DFT results

With r2SCAN+rVV10 with HSE06 band edges, we obtain for Se on Zn's site in Cd2ZnSe3 [Imm2] (in the growth that favours it most) (remark: further charges may be stable) a defect formation energy ΔHD,q (q = +2, EF = EV) of 0.98 eV, a defect formation energy ΔHD,q (q = +1, EF = EV) of 1.20 eV, a defect formation energy ΔHD,q (q = 0, EF = EV) of 1.70 eV, a defect formation energy ΔHD,q (q = -1, EF = EV) of 3.27 eV and a defect formation energy ΔHD,q (q = -2, EF = EV) of 4.81 eV. Calculations on Ba₆Ga₂O₈(O₂) [I4/m, #87] with r²SCAN yield a theoretical density of 5.79 g/cm³, a decomposition energy (negative if stable) of 28 meV/atom and an energy of cohesion of 5.10 eV atom⁻¹. Calculations on migration of the cobalt interstitial in fluorite-type CaF₂ (q=+1, unpaired electrons: 2) with HSE06 yield an Em (3D) of 1.81 eV. Calculations on AgCuAu₃Sn₃ [P3m1, #156] with r²SCAN yield a unit-cell parameter a of 4.228 angstrom, a lattice parameter c of 10.96 angstrom, a theoretical density of 10.95 g/cm³, an avg. NN distance rNN of 2.721 angstrom, a shortest Ag–neighbor distance in the first coordination shell of 2.805 angstrom and a longest Ag–X distance (X = first-shell neighbor) of 2.814 angstrom. Calculations on Hf₃Fe₂Ni [P4/mmm, #123] with r²SCAN yield an electronic density of states N(EF) with SO coupling of 0.51 per eV per atom and a cohesive energy per atom with spin-orbit coupling (SOC) of 5.55 eV atom⁻¹. With r²SCAN, we obtain for Sc₂MgZrC [P4/mmm, #123] a product of resistivity and electron mean free path along the least favourable axis of 29.0 ×10⁻¹⁶ Ω m². When CrPt3 (Pm-3m) is measured, the ordered moment is 2.88 μB (for Cr, polarized neutron diffraction). With SCAN, we obtain for L12 CrPt₃ [Pm-3m, #221] an electronic density of states near the Fermi level (within about 0.2 eV) of 1.185 states/eV per atom, a mean Fermi velocity ⟨vF⟩ of 3.202 10⁵ m/s, a spin polarisation of the electronic states near the Fermi level of 54.59 % and a largest atomic spin magnetic moment of 3.111 μB. With r2SCAN+rVV10 with HSE06 band edges, we obtain for a lanthanum vacancy in La₃CuGeSe₇ [P6₃, #173] (growth conditions most conducive to defect formation) (remark: further charges may be stable) a defect formation energy ΔHD,q (q = +3, EF = EV) of 2.48 eV, a defect formation energy ΔHD,q (q = +1, EF = EV) of 2.26 eV, a defect formation energy ΔHD,q (q = 0, EF = EV) of 3.32 eV, a defect formation energy ΔHD,q (q = -1, EF = EV) of 3.39 eV, a defect formation energy ΔHD,q (q = -2, EF = EV) of 3.51 eV and a defect formation energy ΔHD,q (q = -3, EF = EV) of 4.57 eV. With r²SCAN, we obtain for CaPd6Sb4 [P-6m2] an electronic density of states N(EF) with SO coupling of 0.39 per eV per atom. Calculations on Sc₅TiP₆ [C2/m, #12] with r²SCAN yield a mean Sc Bader volume of 10.4 Å^3, a mean Ti Bader volume of 10.1 Å^3 and a mean P Bader volume of 25.9 Å^3. Calculations on cobalt replacing copper (next to 2 Al, 6 Cu, 2 Nb and 2 Ta) in TaNbCu₃Al₃ [P4mm, #99] (on 1 of 12 sublattice sites) with r²SCAN yield a substitutional energy of -0.02 eV. With HSE06, we obtain for Ba₂VO₄ [I4/mmm, #139] (under biaxial strain of +3% in the (100) plane, other dimensions fixed) a min. optical phonon freq. at Γ (imag. as negative) of -202.8 1/cm. Calculations on CdZn3S4 [Amm2] with PBEsol yield a min. optical phonon freq. at Γ (imag. as negative) of 49.53 1/cm, an average high-frequency dielectric constant of 6.199 and a directionally averaged long-wavelength refractive index of 2.490. Calculations on AlSiCN [P3m1] (at 300 K) with r²SCAN yield a lattice contribution to the thermal conductivity along a within one grain of size 100 nm of 92 W/(m·K), a b-axis κph within one 100 nm crystallite of 92 W/(m·K) and a lattice thermal conductivity along the c axis within a single 100 nm grain of 60 W/(m·K). With r2SCAN+U, we obtain for YMnF₅ [C2/c, #15] (remark: without LO-TO splitting) an ω_max(Γ) of 530 1/cm. Calculations on Ba2SrB6O12 [R-3c] with r²SCAN yield a compression modulus of 50 GPa. With r2SCAN+rVV10, we obtain for CaSn2O3 [Pnma] (at 300 K) a lattice thermal conductivity of 6.1 W/(m·K), a lattice thermal conductivity without isotope scattering of 6.2 W/(m·K), a polycrystalline lattice thermal conductivity (100 nm grain size) of 3.5 W/(m·K), a phonon thermal diffusivity Dph of 3.1 mm²/s, a constant-volume volumetric heat capacity ρc_v of 1.95 MJ/(m³ K) and a specific-heat-weighted anharmonic phonon linewidth in percent of frequency of 2.2. Measurements on GaP (F-43m) find a defect level above the valence band of 0.06 eV (for Mg, acceptor) and a defect level above the valence band of 60 meV (for Mg, acceptor, Ga site, low temperature). Calculations on magnesium replacing gallium in wurtzite GaP [P6₃mc, #186] with HSE06 yield a transition level ε(0/-1) measured from the VBM of 0.06 eV and a transition level ε(0/-1) measured down from the CBM of 2.11 eV. With vdW-DF3-opt2, we obtain for Nb₂Pt₃S₆Se₄ [P3m1, #156] an electronic density of states near the Fermi level (within about 0.4 eV) of 0.344 states/eV per atom. As measured, SrO (Fm-3m) has a C44 of 56 GPa (single crystal, single-crystal ultrasonics). Calculations on rock-salt SrO with revPBE yield a c33 of 144 GPa, a c44 of 53.7 GPa and a c66 of 53.7 GPa. Calculations on Mg(NO₃)₂ [Pa-3, #205] with r²SCAN yield a mean on-site force constant Φii of Mg of 144 N/m, a mean on-site force constant Φii of N of 989 N/m and a mean on-site force constant Φii of O of 411 N/m. With r2SCAN+rVV10, we obtain for a film of MoSi₂(101) on InN(10-10) a smallest cross-interface atomic separation of 1.70 angstrom and an interfacial dipole shift of 0.519 eV. Calculations on the 119Sn Mössbauer parameters of BaSn₂O₃ [Imma, #74] with r²SCAN yield an isomer shift at Sn nuclei (CaSnO₃ or SnO₂ standard) of 2.35 mm/s, a quadrupolar splitting for Sn of 2.22 mm/s, a main component Vzz of the EFG tensor at Sn of -26.4 ×10²¹ V/m² and an EFG asymmetry parameter η at the Sn site of 0.30. Calculations on amorphous (TiO₂)₀.₈₉₅(Bi₂O₃)₀.₀₅₃(WO₃)₀.₀₅₃ with r2SCAN+rVV10 (remark: a learned potential made the glass; this method failed its lab check; its conductivities tend to be low) yield a κAF at room temperature of 1.06 W/(m·K) and a thermal diffusivity α at room temperature of 0.410 mm²/s. Calculations on Fe₉ZnGe₂ [P-3m1, #164] (double counting: fixed, bands: pbesol, kelvin: 600) with PBEsol+DMFT at 600 K with a fixed double counting yield a magnetic-ion PDOS normalized to the total DOS at the poorer DMFT gap edge (0 when the gap is absent or determined by a wide band) of 0.00 % and a DMFT average long-lived local moment per Fe atom of 1.53 μB. Calculations on the (001) surface of CuIn4SbF20 [P-1] (against: GaN) with HSE06, as a correction to r2SCAN+rVV10 yield a surface HSE06 ionization potential of 12.45 eV and a depth of the HSE06 conduction band minimum below the vacuum level of 9.70 eV. With PBEsol, we obtain for CuScCl₄ [I-4, #82] (remark: doubtful: it relaxed to a cell whose proportions differ from the given one's by over 8%) an average high-frequency dielectric constant of 3.713, a directionally averaged long-wavelength refractive index of 1.927 and a birefringence (ne − no) of 0.118. With r²SCAN, we obtain for La₂Ir₃AgGa₄ [P-4m2, #115] an electronic density of states N(EF) with SO coupling of 0.74 per eV per atom. Calculations on CrB-type LaGa with r²SCAN yield a width of the hyperbolic energy window of 0.00 eV, a C* of 3, a L* value of 80, a CIELAB red–green component of -3, a b* value of -1 and a minimum ħω_p over polarizations of 2.20 eV. Calculations on HoBr₂Cl [C2/m, #12] with r2SCAN+rVV10 shifted to the HSE06 gap yield a long-wavelength refractive index of 1.82, an optical dielectric constant of 3.31, a refractive index at a wavelength of 589 nm of 1.86, a static electronic birefringence of 0.050, a birefringence at 589 nm of 0.056 and a νd of 31. Calculations on K₄Na₂TeO₆ [P2₁/c, #14] with r²SCAN yield an electron effective mass along b of 0.43 m_0, an electron effective mass along a direction 5° from [100] of 0.48 m_0 and a conduction-band effective mass at 5° from the normal to the (001) plane of 0.51 m_0. With r²SCAN, we obtain for Ba₂PtAuIn₄ [Amm2, #38] a compression modulus of 47 GPa.